First-principles data

Experimentally, unstrained LaSF (P4/nmm) has a band gap of 2.71 eV (powder, diffuse reflectance). According to PBEsol, tetragonal LaSF in P4/nmm (biaxial ε_∥ = -1.5%, (001) plane) has a theoretical energy band gap of 1.20 eV.
According to HSE06, triclinic NbTe2Cl5 in P-1 has a theoretical energy band gap of 0.28 eV.
At the HSE06 level, tetragonal TlGe2I5 in I4/mcm shows a theoretical energy band gap of 1.61 eV.
Measurements on LiF (Fm-3m) find a band gap of 14.2 eV (bulk). According to HSE06, LiF has a theoretical energy band gap of 11.59 eV.